First-principles data

According to r2SCAN, Hf2ON2 (#1) has a shear modulus of 108 GPa, a Young's modulus of 280 GPa, a Poisson ratio of 0.29, a density of 10.5 g/cm³, a hydrostatic bulk modulus of 226 GPa and a universal anisotropy index of 0.02.
According to r2SCAN, Mn8Si2B3 (Pmmn) has a shear modulus of 115 GPa, a Young's modulus of 275 GPa, a Poisson ratio of 0.20, a density of 6.23 g/cm³, a hydrostatic bulk modulus of 153 GPa and a universal anisotropy index of 0.38.
At the r2SCAN+rVV10 level, CsCu2ICl2 (#11) shows a shear modulus of 7.5 GPa, a Young's modulus of 20.0 GPa, a Poisson ratio of 0.33, a density of 4.61 g/cm³, a hydrostatic bulk modulus of 18.0 GPa and a universal anisotropy index of 2.1.
At the r2SCAN level, Sc5S2 (#15) shows a shear modulus of 28.2 GPa, a Young's modulus of 75.3 GPa, a Poisson ratio of 0.34, a density of 3.38 g/cm³, a hydrostatic bulk modulus of 75.2 GPa and a universal anisotropy index of 6.3.
According to r2SCAN+rVV10, EuPSe3 (P21/c) has a shear modulus of 18.2 GPa, a Young's modulus of 46.7 GPa, a Poisson ratio of 0.28, a density of 5.41 g/cm³, a hydrostatic bulk modulus of 35.5 GPa and a universal anisotropy index of 0.63.
According to r2SCAN, La2HfIr4Si3 (#115) has a shear modulus of 67.5 GPa, a Young's modulus of 179 GPa, a Poisson ratio of 0.32, a density of 11.7 g/cm³, a hydrostatic bulk modulus of 167 GPa and a universal anisotropy index of 0.12.
According to LDA, VMo5 (#65) has a shear modulus of 122 GPa and a Young's modulus of 319 GPa.
At the r2SCAN level, CaAlO(BO3) (#15) shows a shear modulus of 28 GPa and a Young's modulus of 75 GPa.
According to r2SCAN, La2Ru2Zn3 (#12) has a shear modulus of 28.9 GPa, a Young's modulus of 78.1 GPa, a Poisson ratio of 0.35, a density of 7.98 g/cm³, a hydrostatic bulk modulus of 86.2 GPa and a universal anisotropy index of 3.9.
According to r2SCAN, Ni5Sn (#12) has a shear modulus of 70.7 GPa, a Young's modulus of 188 GPa, a Poisson ratio of 0.33, a density of 9.58 g/cm³, a hydrostatic bulk modulus of 188 GPa and a universal anisotropy index of 1.1.
At the r2SCAN level, Zr2FeNiSb2 (I-42d) shows a shear modulus of 81 GPa and a Young's modulus of 204 GPa.
According to r2SCAN, LiWSbO6 (R3) has a shear modulus of 104 GPa and a Young's modulus of 243 GPa.
In experiments on PbTe (Fm-3m), the shear modulus is 21.1 GPa (300 K, from measured sound speeds, ultrasonic pulse-echo), the Young's modulus is 54.1 GPa (300 K, ultrasonic pulse-echo) and the bulk modulus is 39.8 GPa. In experiments on PbTe (altaite, Fm-3m), the density is 8.15 g/cm³ (298 K). In experiments on PbTe (cubic, Fm-3m), the Poisson's ratio is 0.27 (293 K, polycrystal average from single-crystal data). At the r2SCAN+rVV10 level, lead telluride (#194) shows a shear modulus of 22.1 GPa, a Young's modulus of 56.8 GPa, a Poisson ratio of 0.28, a density of 8.01 g/cm³, a hydrostatic bulk modulus of 42.8 GPa and a universal anisotropy index of 1.3.
At the r2SCAN level, ScMgInAl (#47) shows a shear modulus of 55.6 GPa, a Young's modulus of 132 GPa, a Poisson ratio of 0.19, a density of 4.34 g/cm³, a hydrostatic bulk modulus of 70.0 GPa and a universal anisotropy index of 0.10.
According to r2SCAN, Sr3Te4O11 (P-1) has a shear modulus of 22.9 GPa, a Young's modulus of 57.7 GPa, a Poisson ratio of 0.26, a density of 5.22 g/cm³, a hydrostatic bulk modulus of 38.3 GPa and a universal anisotropy index of 1.0.
At the r2SCAN+rVV10 level, Ba3Pd2P2 (#71) shows a shear modulus of 20.0 GPa, a Young's modulus of 52.8 GPa, a Poisson ratio of 0.32, a density of 5.95 g/cm³, a hydrostatic bulk modulus of 48.3 GPa and a universal anisotropy index of 0.50.
At the r2SCAN level, CoAgAl2 (#123) shows a shear modulus of 67.5 GPa, a Young's modulus of 174 GPa, a Poisson ratio of 0.29, a density of 6.65 g/cm³, a hydrostatic bulk modulus of 133 GPa and a universal anisotropy index of 1.0.
At the r2SCAN level, Na3Pt4Ge4 (#217) shows a shear modulus of 30 GPa and a Young's modulus of 82 GPa.
At the r2SCAN+U level, Cu2FeRh3O7 (#160) shows a shear modulus of 52 GPa and a Young's modulus of 143 GPa.
According to r2SCAN, Ti4NbAl3 (#123) has a shear modulus of 46.8 GPa, a Young's modulus of 125 GPa, a Poisson ratio of 0.34, a density of 4.63 g/cm³, a hydrostatic bulk modulus of 128 GPa and a universal anisotropy index of 14.
According to r2SCAN, Rh7Zn5B3 (#51) has a shear modulus of 85.2 GPa, a Young's modulus of 225 GPa, a Poisson ratio of 0.32, a density of 9.85 g/cm³, a hydrostatic bulk modulus of 207 GPa and a universal anisotropy index of 0.15.
According to r2SCAN+rVV10, C6H10INO2 (P-1) has a shear modulus of 6.3 GPa, a Young's modulus of 16.1 GPa, a Poisson ratio of 0.28, a density of 2.16 g/cm³, a hydrostatic bulk modulus of 11.6 GPa and a universal anisotropy index of 1.8.
At the r2SCAN+rVV10 level, Cs2Li2NpS4 (#12) shows a shear modulus of 21.0 GPa, a Young's modulus of 52.8 GPa, a Poisson ratio of 0.26, a density of 4.62 g/cm³, a hydrostatic bulk modulus of 36.4 GPa and a universal anisotropy index of 0.50.
As measured, W2C (P-31m) has a Young's modulus of 444 GPa (polycrystal, extrapolated to zero porosity from the density dependence). At the r2SCAN level, epsilon-Fe2N-type ditungsten carbide shows a shear modulus of 176 GPa and a Young's modulus of 454 GPa.